Simulation summary

* tetragonal Fe3Al5 [P4/mmm, no. 123]: r2SCAN meta-GGA ΔE_hull 33 meV per atom, atomization energy per atom 4.21 eV/atom, DOS(EF) 0.31 per eV per atom, γ_band 5.92 mJ/(mol K²), density 5.03 g/cm^3
* rhombohedral PdAu4Bi10 [R-3m, no. 166]: r2SCAN+rVV10 ΔE_hull 26 meV per atom, atomization energy per atom 3.04 eV/atom, DOS(EF) 0.27 per eV per atom, γ_band 9.4 mJ/(mol K²), density 11.85 g/cm^3, formation energy per atom including spin-orbit coupling 0.033 eV/atom
* MgNbCo2 [Fm-3m], (110) surface, 10.6 Å film: PBEsol+DMFT coefficient of the T-linear term in the electronic heat capacity 10.576 mJ/(mol K²)
* wurtzite AlN [P6_3mc, no. 186]: DFT (PBEsol) orientation-averaged linear thermal expansion coefficient αL(300 K) 2.986 ppm/°C, Grüneisen constant γ at 300 K 0.747, constant-pressure heat capacity (Cp) at 300 K 30.58 J/(mol K), S_298.15 20.86 J/(mol K) [measured: linear thermal expansion coefficient = 4 10⁻⁶/K (wurtzite), heat capacity = 30.4 J/(mol K), standard entropy = 20.2 J/(mol K) (298.15 K, evaluated compilation)]
* orthorhombic CdPt3O6 [Cmmm, no. 65]: r2SCAN meta-GGA softest optical mode frequency at q = 0 (negative if unstable) 105.8 cm^-1, orientation-averaged linear thermal expansion coefficient αL(300 K) 4.918 ppm/°C, Grüneisen constant γ at 300 K 1.247, constant-pressure heat capacity (Cp) at 300 K 184.9 J/(mol K), S_298.15 186.9 J/(mol K)
* rhombohedral RhAl [R-3m, no. 166]: r2SCAN meta-GGA orientation-averaged linear thermal expansion coefficient αL(300 K) 8.324 ppm/°C, Grüneisen constant γ at 300 K 1.926, constant-pressure heat capacity (Cp) at 300 K 45.28 J/(mol K), S_298.15 49.82 J/(mol K)
* tetragonal Sr2Cu4GeP3 [P-4m2, no. 115]: r2SCAN meta-GGA ΔE_hull 31 meV per atom, atomization energy per atom 3.91 eV/atom, DOS(EF) 0.33 per eV per atom, γ_band 7.7 mJ/(mol K²), density 5.78 g/cm^3
* tetragonal CaRuSn [P4/nmm, no. 129]: r2SCAN meta-GGA ΔE_hull 49 meV per atom, atomization energy per atom 4.33 eV/atom, DOS(EF) 0.30 per eV per atom, γ_band 2.13 mJ/(mol K²), density 6.06 g/cm^3, formation energy per atom including spin-orbit coupling -0.450 eV/atom